BiI2Cl in Imm2, no. 44 was studied in DFT (r2SCAN), where its D_calc equals 4.96 g/cm3, its energy relative to competing phases equals 30 meV atom⁻¹ and its E_coh equals 2.23 eV/atom.
thortveitite-type Mg2As2O7 in C2/m, no. 12 (under biaxial strain of +3% in the (010) plane) was studied in PET-OMat-S (machine-learned potential) (remark: without LO-TO splitting), where its maximum zone-center phonon frequency (no LO-TO splitting) equals 906 cm⁻¹. Measurements on unstrained Mg2As2O7 (C2/m) find a highest zone-centre phonon of 1006 cm⁻¹ (powder, highest infrared absorption maximum).
Within r²SCAN+rVV10, Rb3AuPb4 in P-4m2 is found to have a D_calc of 6.45 g/cm3, an energy relative to competing phases of 34 meV atom⁻¹ and a total DOS at the Fermi energy of 0.09 per eV per atom.
K2NiFeO4 in I-4 was studied in hybrid DFT (HSE06), where its theoretical direct band gap equals 3.00 eV.
Po3TeO9 in R-3 was studied in r²SCAN+rVV10 (remark: without LO-TO splitting), where its maximum zone-center phonon frequency (no LO-TO splitting) equals 785 cm⁻¹.
Within hybrid DFT (HSE06), Li5AlS4 in Pm, no. 6 is found to have a theoretical direct band gap of 3.82 eV, a D_calc of 1.88 g/cm3 and an energy relative to competing phases of 45 meV atom⁻¹.
KAgPtF6 in F-43m, no. 216 was studied in DFT (r2SCAN), where its D_calc equals 5.83 g/cm3 and its E_coh equals 3.51 eV/atom.
Within r²SCAN+U, Na2CuNiF6 in P21/c is found to have a net spin moment of 0.00 μ_B/atom.